We ran PET-OMat-S+D3(BJ) (machine-learned potential) on rutile GeO2 [P42/mnm] (+1.5% biaxial strain in the (001) plane, other dimensions held) and found that its elastic strain energy is 5.471 meV atom⁻¹ and its average in-plane stress (tensile positive) is 5.746 GPa.
When CoSn-type PtTl is calculated with r2SCAN+rVV10, the calculated band gap is 0.0 eV.
In experiments on unstrained CTa2 (P-3m1), the band gap is 0 eV (a metal, no gap). We ran r2SCAN on α-CTa2 [P-3m1, #164] ((0001)-plane biaxial strain: -3.6%) and found that its calculated band gap is 0.0 eV.
When tetragonal CdKP [P4/nmm, #129] is calculated with r2SCAN, the energy relative to competing phases is -92 meV atom⁻¹.
When monoclinic CsMo3Te6 [P21/m, #11] is calculated with r2SCAN+rVV10 (remark: the magnetic order is undecided), the maximum atomic magnetic moment μ_max is 0.16 μB, the magnetisation μ0M is 0.01 T, the unsigned degree of spin polarisation at EF is 29 % and the energetic preference for ferromagnetism over the lowest-lying alternative ordering is 0.0 meV per magnetic atom.
Experiment gives BrRb (Fm-3m) at ambient pressure a band gap of 7.7 eV (single crystal). When NaCl-type BrRb (under an applied pressure of 4.5 GPa) is calculated with PBE, the calculated minimum direct band gap is 4.781 eV.
We ran r2SCAN+rVV10 on NaFeN [P4/nmm] and found that its density ρ is 3.24 g/cm^3, its energy relative to competing phases is 173 meV atom⁻¹, its crystal binding energy relative to isolated atoms is 3.67 eV per atom and its DOS at EF is 0.45 per eV per atom.
We ran r2SCAN+rVV10 on cubic Cd3Sb2Se6 [I-43m, #217] and found that its net magnetic moment μ is 0.0 μ_B/atom.
When trigonal Co2NiSi6 [P-3m1, #164] is calculated with PBEsol, the bulk resistivity at room temperature is 8 uOhm cm.
In the lab, PtSn (P63/mmc) shows a volume of 19.81 Å³/atom (diffraction). We ran r2SCAN on niggliite (PtSn) and found that its mean atomic volume is 20 A^3/atom.
We ran PBEsol on HfPdPb [F-43m] and found that its G_VRH is 53.45 GPa, its modulus of elasticity (Hill average) is 140.6 GPa, its elastic stiffness constant C11 is 185.5 GPa, its elastic stiffness constant C12 is 96.96 GPa and its elastic stiffness constant C44 is 60.64 GPa.
We ran PBEsol on cubic La3P4Sc [Pm-3m, #221] and found that its θD^el is 351.3 K.
We ran PBEsol on cubic BiK3 [Fm-3m, #225] (under an applied pressure of 0.5 GPa) and found that its lowest ω_opt(Γ) (< 0 if imaginary) is 61.94 1/cm.
When monoclinic Mg2Zn(001) [C2/c, #15] (5.0 Å thick) is calculated with MACE-MPA-0 (machine-learned potential), the surface formation energy is 0.6 J m⁻².
Experimentally, PbSe (Fm-3m) has a smallest direct gap of 0.29 eV (rocksalt, 300 K, direct). When B1 PbSe is calculated with HSE06, the calculated lowest direct bandgap is 0.72 eV.
We ran r2SCAN on tetragonal Co2RuTa [P4/mmm, #123] and found that its mean atomic volume is 13 A^3/atom.
We ran r2SCAN on cubic GeMn6Ru [Fm-3m, #225] and found that its density ρ is 7.45 g/cm^3, its energy relative to competing phases is 52 meV atom⁻¹, its crystal binding energy relative to isolated atoms is 3.79 eV per atom and its DOS at EF is 0.63 per eV per atom.
We ran a learned potential, quasi-harmonic to first order, on a structure that the potential relaxed and DFT didn't on ilmenite CoMnO3 and found that its axial thermal expansivity (1/c)(dc/dT) at 300 K from an ML potential is 8.5 10⁻⁶/K.
When tetragonal Al2Ru3Ti [P4/mmm, #123] is calculated with PBEsol, the elastic stiffness constant C33 is 370.6 GPa, the elastic stiffness constant C44 is 99.98 GPa, the ν (Hill average) is 0.290, the aggregate compressional wave velocity VP is 6.681 km/s, the polycrystalline shear wave velocity is 3.633 km/s and the θD^el is 506.7 K.
When SiGe [P-3m1] (+2% biaxial strain in the (0001) plane) is calculated with PBEsol, the B0 is 70 GPa.
We ran optB88-vdW on hexagonal ordered Si0.5Sn0.5 [P63mc, #186] ((0001)-plane biaxial strain: -0.5%) (remark: doubtful: the gap is so narrow that the bands may be crossed or inverted) and found that its calculated minimum direct band gap is 0.114 eV.
We ran PBEsol on orthorhombic HfMoO5 [Pmc21, #26] and found that its mean atomic volume is 17 A^3/atom.
We ran r2SCAN with independent particles and HSE06's gap, where absorption reaches 1 per μm on K3Nb3O6(BO3)2 [P31m] (remark: 0.64 eV above the gap) and found that its photon energy at α = 1 × 10⁴ cm⁻¹ is 4.56 eV.
We ran r2SCAN+rVV10 on rhombohedral CsLaPb3Te5 [R3m, #160] and found that its net magnetic moment μ is 0.0 μ_B/atom.